- orthorhombic bismuth(III) sulfide: r2SCAN+rVV10 bulk modulus K 36 GPa [expt.: bulk modulus 36.6 GPa (pressure-volume equation of state)]
- ilmenite cobalt(II) titanate: r²SCAN (remark: not the ground state) maximum local spin moment 2.623 Bohr magnetons [expt.: ordered moment 3.08 μB (for Co, at 1.5 K, by neutron diffraction, on a powder)]
- orthorhombic LiC₅ in #65: isotropic Eliashberg theory in PBEsol superconducting T_c within the isotropic approximation to Eliashberg theory 0.3 K
- Sr3Mn2Sn7 in Cmmm: r²SCAN density of states at the Fermi energy including spin-orbit interaction 0.37 per eV per atom
- Ba3CrO6 in Cmc21, holes: HSE06 + spin-orbit coupling peak relaxation-time-normalized power factor at room temperature 11 ×10¹⁰ W/(m K² s), peak relaxation-time-normalized power factor at 600 K 13 ×10¹⁰ W/(m K² s), peak relaxation-time-normalized power factor at 900 K 14 ×10¹⁰ W/(m K² s)
- tetragonal Ba₂AuIn₃Sn₄ in #115: r²SCAN Im ε_inter at ħω = 0.5 eV 46, Im ε_inter at ħω = 0.75 eV 25, Im ε_inter at ħω = 1 eV 20, Im ε_inter at ħω = 1.25 eV 21, Im ε_inter at ħω = 1.5 eV 26, Im ε_inter at ħω = 2 eV 22
- trigonal CaFe₈In₄V₂O₂₄ in #164: r2SCAN+U calculated band gap 2.1 eV
- hexagonal triiron aluminide in #194: r²SCAN V/N 12 Å³ per atom
- hexagonal Hf₃O(112̄0) surface in #182, 8.3 Å film: PBEsol workfunction 3.5 eV
- CaMg4S5 in C2/m: r²SCAN splitting of the top two valence bands 0.00 eV
- AlGe3O8 in Cmmm, (110) surface: r2SCAN+rVV10 surface formation energy 1.6 J m-2
- orthorhombic V₃W₁₃ in #38: r²SCAN density of states at the Fermi energy including spin-orbit interaction 0.37 per eV per atom, E_coh (SOC) 7.11 eV per atom
- triclinic Cu₂RhTeO₆ in #2: r2SCAN+U E_above_hull 111 meV atom⁻¹, mass per unit volume 6.10 g/cm³, formation energy per atom including spin-orbit coupling -0.881 eV per atom
- trigonal CsGaNpBr₆ in #149: r2SCAN+U formation energy from the elements -1.5 eV per atom
- orthorhombic ZrMo₅ in #65: PET-OMat-S (machine-learned potential) min. optical phonon freq. at Γ (imag. as negative) 168.6 cm^-1
- orthorhombic GaAl₃N₃P in #38: LDA (remark: without LO-TO splitting) maximum zone-center phonon frequency (no LO-TO splitting) 604 cm^-1
- TiTaFe4Al2 in P4/mmm: r²SCAN formation energy from the elements -0.3 eV per atom
- tetragonal Cd₄Te₂SeS in #121: GW (G₀W₀@r2SCAN) calculated band gap 1.6 eV
- tetragonal Sc₁₁Si₁₀ in #139: r²SCAN average volume of scandium atoms by Bader partitioning 11.6 Å3, average volume of silicon atoms by Bader partitioning 25.9 Å3
- melt-quenched amorphous Zn₃₃.₆Si₆.₄In₅.₅O₅₄.₅: r2SCAN+rVV10 (remark: a learned potential made the glass) specific heat capacity in the harmonic approximation at 500 K 0.575 J/(g K), specific heat capacity in the harmonic approximation at 600 K 0.594 J/(g K)
- rhombohedral Ag₆MgF₁₂ in #148: HSE06 calculated band gap 0.0 eV
- zinc-blende gallium phosphide in #216, neutral P vacancy defect, P-rich: r²SCAN formation energy without structural relaxation 4.30 eV, variation of the total magnetic moment 1 Bohr magnetons
- melt-quenched amorphous Ta₂₇.₁Hf₁.₇O₇₁.₂: r2SCAN+rVV10 (remark: a learned potential made the glass) mass density ρ_m 7.546 g/cm³, Young's modulus E 96.822 GPa, average coordination number of the cations 5.718, average bond length 1.972 Å, formation energy relative to the pure elements -3.053 eV per atom
- cubic Co₃Ga in #225: MACE-MPA-0 (machine-learned potential) V/N 12 Å³ per atom
- monoclinic Li₂In₂SiSe₆ in #9, on the r2SCAN+rVV10 structure: B3LYP calculated band gap 2.8 eV [expt.: band gap 2.54 eV (powder)]
- monoclinic Na₂ScBiS₄ in #10: r2SCAN+D3(BJ)-ATM min. optical phonon freq. at Γ (imag. as negative) 76.76 cm^-1, average ε_∞ 6.479, long-wavelength refractive index n_∞ averaged over polarisation directions 2.546
- normal spinel magnesium orthostannate in #227: r2SCAN shifted to the HSE06 gap direct optical absorption onset E_onset at 10 μm⁻¹ 4.39 eV, direct optical absorption coefficient α at λ = 589 nm 0.00 per μm, ideal solar conversion efficiency of a 0.5 micron thick PV cell without phonon-assisted absorption 0.3 %
- monoclinic Ba₃TiMo₂O₉ in #5: r2SCAN+U magnitude of the Mo quadrupole coupling constant 3.70 MHz, highest zero-field quadrupole resonance frequency of the Mo nuclei 1.07 MHz
- NaPu2F8 in P-1: r2SCAN+U DOS at E_F 0.64 per eV per atom
- CsMoSbO6 in Ima2: r2SCAN shifted to the HSE06 gap static index of refraction (electronic only) 2.06, ε_inf 4.25, optical constant n at 589 nm 2.14, zero-frequency electronic birefringence Δn(0) 0.060, birefringence Δn at 589 nm 0.082, V_d 18
- tetragonal Sr₂InTaO₆ in #87: HSE06 formation energy from the elements -2.8 eV per atom
- hexagonal Nd₃CuGeS₇(101̄0) surface in #173, outermost layer S, subsurface S and Nd, from the bulk band edges: HSE06 (remark: 4f levels left out) CBM depth below vacuum 3.6 eV